First-principles data

In experiments on CH4N2O (P-421m) at ambient pressure, the optical gap is 6.18 eV (optical data). HSE06+D3 gives urea (CH₄N₂O) (P = 2 GPa) a calculated direct band gap of 6.841 eV and a hole effective mass (harmonic mean over directions) of 4.487 mₑ.

r2SCAN+rVV10 predicts that RbRuCl₆ [Cccm, no. 66] has an energy above the hull (EAH) of 25 meV atom⁻¹, a cohesive energy per atom of 3.08 eV per atom and a mass density of 2.94 g cm⁻³.